{"formula": "orthorhombic TaTiSi₂", "sg": "Amm2", "xc": "PET-MAD-S 1.6 (machine-learned potential)", "remark": "without LO-TO splitting", "maximum zone-center phonon frequency (no LO-TO splitting) [cm^-1]": 468}
{"formula": "orthorhombic Ba₄B₂ON₄", "sg": "Cmce", "xc": "DFT-r2SCAN", "remark": "without LO-TO splitting", "maximum zone-center phonon frequency (no LO-TO splitting) [cm^-1]": 1713}
{"formula": "tetragonal carbon disulfide", "sg": "P4₂/mnm", "case": "at 0.5 GPa", "xc": "rVV10", "remark": "without LO-TO splitting", "maximum zone-center phonon frequency (no LO-TO splitting) [cm^-1]": 1477, "experimental value": "CS2 (Cmce) at ambient pressure: highest zone-centre phonon 1530 cm⁻¹ (ATR infrared)"}
{"formula": "orthorhombic Gd₃ScO₆", "sg": "Cmc2₁", "xc": "DFT-r2SCAN", "remark": "without LO-TO splitting", "maximum zone-center phonon frequency (no LO-TO splitting) [cm^-1]": 643}
{"formula": "MnGeO3", "sg": "C2/c", "xc": "r2SCAN+U", "remark": "without LO-TO splitting", "maximum zone-center phonon frequency (no LO-TO splitting) [cm^-1]": 823}
{"formula": "BeCdZn2S4", "sg": "R3m", "case": "+3% biaxial strain in the (0001) plane", "xc": "DFT-r2SCAN", "remark": "without LO-TO splitting", "maximum zone-center phonon frequency (no LO-TO splitting) [cm^-1]": 601}
{"formula": "CsLiCu2Br4", "sg": "I222", "case": "-0.5% uniaxial strain along [100]", "xc": "DFT-r2SCAN", "remark": "without LO-TO splitting", "maximum zone-center phonon frequency (no LO-TO splitting) [cm^-1]": 307}
{"formula": "triclinic CaGa₂S₃Se", "sg": "P1", "xc": "SevenNet-l3i5 (machine-learned potential)", "remark": "without LO-TO splitting", "maximum zone-center phonon frequency (no LO-TO splitting) [cm^-1]": 351}
{"formula": "monoclinic CeTi₂O₆", "sg": "C2/c", "xc": "DFT-r2SCAN", "remark": "without LO-TO splitting", "maximum zone-center phonon frequency (no LO-TO splitting) [cm^-1]": 714}
{"formula": "orthorhombic CrVW₂O₈", "sg": "Cmmm", "xc": "r2SCAN+U", "remark": "has imaginary modes; without LO-TO splitting", "maximum zone-center phonon frequency (no LO-TO splitting) [cm^-1]": 818}
{"formula": "MoNi3Al2", "sg": "P4/mmm", "xc": "PET-OMat-S (machine-learned potential)", "remark": "without LO-TO splitting", "maximum zone-center phonon frequency (no LO-TO splitting) [cm^-1]": 314}
{"formula": "rhombohedral gallium(II) sulfide", "sg": "R3̄m", "case": "sheared by +2.25% between the [112̄0] and [0001] axes", "xc": "r2SCAN+D3(BJ)", "remark": "without LO-TO splitting", "maximum zone-center phonon frequency (no LO-TO splitting) [cm^-1]": 367, "experimental value": "GaS (3R rhombohedral R-3m): highest zone-centre phonon 362 cm⁻¹ (film, Raman)"}
{"formula": "monoclinic Cd₂Si₂As₃P", "sg": "C2", "xc": "DFT-r2SCAN", "remark": "without LO-TO splitting", "maximum zone-center phonon frequency (no LO-TO splitting) [cm^-1]": 452}
{"formula": "rhombohedral In₃GaSe₂S₂", "sg": "R3m", "case": "biaxially strained by +1% in the (0001) plane", "xc": "r2SCAN+D3(BJ)", "remark": "without LO-TO splitting", "maximum zone-center phonon frequency (no LO-TO splitting) [cm^-1]": 285}
{"formula": "monoclinic CoPtIr₂Si₄", "sg": "Pm", "xc": "MACE-MPA-0 (machine-learned potential)", "remark": "without LO-TO splitting", "maximum zone-center phonon frequency (no LO-TO splitting) [cm^-1]": 425}
{"formula": "orthorhombic calcium orthostannate", "sg": "Pbam", "xc": "DFT-HSE06", "remark": "without LO-TO splitting", "maximum zone-center phonon frequency (no LO-TO splitting) [cm^-1]": 635}